crystal & space group & system & theory & remark & result & experimental value \\
\hline
Na$_{3}$Sr$_{2}$PaSe$_{6}$ & C2/m & - & r2SCAN+rVV10 & - & E$_{f}$ -1.81 eV atom⁻¹ & - \\
germanium(II) selenide & R$\bar{3}$m & - & HSE06 with spin–orbit coupling & - & intrinsic a-axis conductivity normalised by the relaxation time τ at 300 K 0.12 ×10¹⁸ per Ω m s; intrinsic a-axis conductivity normalised by the relaxation time τ at 600 K 1.8 ×10¹⁸ per Ω m s; intrinsic a-axis conductivity normalised by the relaxation time τ at 900 K 5.5 ×10¹⁸ per Ω m s; intrinsic c-axis conductivity per unit relaxation time (σ$_{c}$/τ) at T = 300 K 0.11 ×10¹⁸ per Ω m s; intrinsic c-axis conductivity per unit relaxation time (σ$_{c}$/τ) at T = 600 K 1.3 ×10¹⁸ per Ω m s; intrinsic c-axis conductivity per unit relaxation time (σ$_{c}$/τ) at T = 900 K 3.5 ×10¹⁸ per Ω m s & - \\
MgCd4Te5 & I-4m2 & Cd vacancy, site 4e at 0 0 0.2 & HSE & further charges may be stable & (2+/0) transition level above the valence band 0.33 eV; (2+/0) transition level below the conduction band 1.53 eV; (0/2−) transition level above the valence band 0.64 eV; (0/2−) transition level below the conduction band 1.22 eV & - \\
NbCo$_{3}$Ga$_{2}$ & P4/mmm & - & r²SCAN & - & nearest-neighbour Co–Ga distance 2.49 Å; nearest-neighbour Nb–Co distance 2.67 Å & - \\
MnSiO3 & P21/c & (100) surface, ending in half a plane of Mn over 2 O, from the bulk band edges & r2SCAN+U & - & conduction band minimum below the vacuum level 0.68 eV & - \\
trinickel tellurate & R3 & - & GGA-PBEsol & - & E$_{f}$ -0.84 eV atom⁻¹ & formation enthalpy -1265 kJ/mol (powder, 298 K, transpiration vapour pressure) \\
LaZnSi & Pmmm & - & r²SCAN & - & La 5d electron count per atom (filled states) 2.4; lanthanum 5d band centre (filled states only, Fermi level at zero) -1.93 eV; La 4f electron count per atom (filled states) 0.1; lanthanum 4f band centre (filled states only, Fermi level at zero) -1.70 eV; Zn 3d electron count per atom (filled states) 9.9; zinc 3d band centre (filled states only, Fermi level at zero) -7.42 eV & - \\
Y3Sc & Cmcm & - & r²SCAN & - & Y 4d electron count per atom (filled states) 2.1; yttrium 4d band centre (filled states only, Fermi level at zero) -1.02 eV; Sc 3d electron count per atom (filled states) 1.7; scandium 3d band centre (filled states only, Fermi level at zero) -0.83 eV & - \\
Sr4PtZr3O12 & P-1 & - & r²SCAN & - & electronic part of the relative permittivity (ε$_{el}$) 4.75; ionic dielectric constant 23.0; refractive index (RI) 2.18; Δn 0.014; sub-bandgap reflectance 0.138; optical polarizability 35.7 Å³ per formula unit & - \\
Ag$_{2}$ZnAuF$_{6}$ & P$\bar{1}$ & - & r²SCAN & - & nearest-neighbour Zn–F distance 1.94 Å; nearest-neighbour Au–F distance 2.05 Å; nearest-neighbour Ag–F distance 2.27 Å & - \\
ScInSeS & R3m & - & r²SCAN & - & VB1–VB2 splitting 0.92 eV & - \\
Pd$_{3}$Cu$_{3}$Sn$_{2}$ & P$\bar{6}$m2 & - & r2SCAN, Reuss's bound at 300 K & - & bulk modulus in the Reuss approximation at T = 300 K from the r2SCAN meta-GGA 129.4 GPa & - \\
lithium triniobate & Cm & - & r²SCAN & - & c$_{V}$(298 K) 0.545 kJ/(kg K) & - \\
Y$_{5}$NpN$_{6}$ & C2/m & - & r²SCAN & - & Fermi-level density of states g(E$_{F}$) in the presence of SOC 0.18 per eV per atom & - \\
hexagonal GaTe & P63/mmc & self-trapped electron & r2SCAN+rVV10 & no self-trapped carrier was found & self-trapping energy E$_{ST}$ 0.00 eV & - \\
Li(110) on Zr-ended SrZrO3(101) (orthorhombic perovskite structure) & - & - & r2SCAN+rVV10 with HSE06 band edges & - & E$_{c}$ − E$_{F}$ at the interface 0.68 eV & - \\
UNpZr2N4 & P2/m & - & HSE & - & computed band gap 0.00 eV & - \\
VW4Se10 & R3m & at 600 K & r2SCAN+rVV10 & - & 100 × F$_{cubic}$/F$_{harmonic}$ at classical thermal displacements 18; % of heat-carrying phonon scattering from 4ph processes 6; percentage contribution of tunneling to thermal conductivity 0.00 & - \\
CuMgZnF$_{6}$ & P4$_{2}$nm & - & r2SCAN shifted to the HSE06 gap & - & E$_{onset}$ (direct absorption, α = 1/μm) 4.49 eV; computed optical absorption onset relative to E$_{g}$ 0.00 eV; E$_{onset}$ (direct absorption, α = 10/μm) 6.13 eV; optical absorption coefficient for vertical transitions at a wavelength of 589 nm 0.00 per μm; limiting efficiency of a 0.5-micrometre-thick solar cell based on the direct absorption spectrum 0.0 % & - \\
Tl$_{3}$PmBi$_{2}$S$_{6}$ & C2/m & - & r2SCAN+rVV10 & 4f levels left out & E_above_hull 0.0 meV/atom; ρ$_{calc}$ 7.03 g cm⁻³; formation enthalpy with spin-orbit coupling -0.822 eV atom⁻¹ & - \\
SrGa$_{2}$Al$_{2}$ & I4/mmm & - & r²SCAN & metallic, and in good metals electrons carry most of the heat & Pugh's ductility index (B/G) 1.54; longitudinal wave velocity 5.07 km s⁻¹; speed of sound (transverse waves) 2.99 km s⁻¹; average elastic wave velocity v$_{m}$ 3.31 km s⁻¹; Debye temperature 358 K; minimum lattice contribution to the thermal conductivity 0.81 W/(m·K) & - \\
ordered Ge$_{0.375}$Si$_{0.625}$ & R3m & - & DFT-LDA & without LO-TO splitting & top zone-centre optical mode 499 1/cm & - \\
Y$_{8}$Se & P$\bar{6}$2m & - & r²SCAN & - & Y 4d partial density of states at the Fermi level per eV per Y atom 0.76; Se 4p partial density of states at the Fermi level per eV per Se atom 0.048 & - \\
tetragonal pentavanadium trisilicide(411) slab & - & - & r²SCAN & - & work function 4.28 eV & - \\
cubic barium bismuth oxide & Fm$\bar{3}$m & electrons in the conduction band & r2SCAN with spin–orbit coupling & The undoped crystal's own electrons and holes change the coefficient by 10 μV/K or more up to 10²⁰ per cm³ at 300 K, up to 10²⁰ at 600 K and up to 10²⁰ at 900 K, and the second set's often at heavier doping and lower temperature too. Those values, of which some even have their sign reversed, hang on the overlap, and on giving electrons and holes the same relaxation time. r2SCAN can close a real gap. HSE06 gives these bands a gap of 0.26 eV & maximum PF/τ at 300 K 5.4 ×10¹⁰ W/(m K² s); maximum PF/τ at 600 K 16 ×10¹⁰ W/(m K² s); maximum PF/τ at 900 K 28 ×10¹⁰ W/(m K² s) & - \\
LaY$_{2}$Rh$_{9}$ & R$\bar{3}$m & - & r²SCAN & - & average Bader volume of La 19.6 Å3; average Bader volume of Y 14.6 Å3; average Bader volume of Rh 17.8 Å3 & - \\
thallium(I) dihydrogen phosphite & Pna2$_{1}$ & - & r²SCAN & signs depend on the cell's orientation & d15 coefficient -4.7 pC/N; d24 coefficient -10.3 pC/N; d31 coefficient 1.3 pC/N; d32 coefficient 9.2 pC/N; d33 coefficient -5.6 pC/N & - \\
2H-molybdenum(IV) selenide & - & Br replacing Se & HSE & - & (+/0) donor level above the valence band 0.96 eV; (+/0) donor level below the conduction band 0.45 eV; (0/−) acceptor level above the valence band 1.40 eV; (0/−) acceptor level below the conduction band 0.02 eV & - \\
cubic RbSrCl3 & - & (100) surface & r2SCAN+rVV10 & - & surface ionization potential 6.64 eV & - \\
BaAu$_{2}$Bi$_{2}$ & P2$_{1}$/m & - & r2SCAN+rVV10 & - & reflectance at 450 nm 51 %; reflectance at 550 nm 47 %; reflectance at 633 nm 49 %; reflectance at 650 nm 50 % & - \\
Ba$_{2}$MgB$_{2}$O$_{6}$ & C2/m & - & HSE06+BSE & - & lowest direct exciton binding energy 0.797 eV; refractive index n at 589 nm with electron-hole interaction 1.914 & - \\
RbZn(HSeO$_{3}$)$_{2}$Br & P2/c & at T = 300 K & r²SCAN & - & 100 × F$_{cubic}$/F$_{harmonic}$ at classical thermal displacements 17 & - \\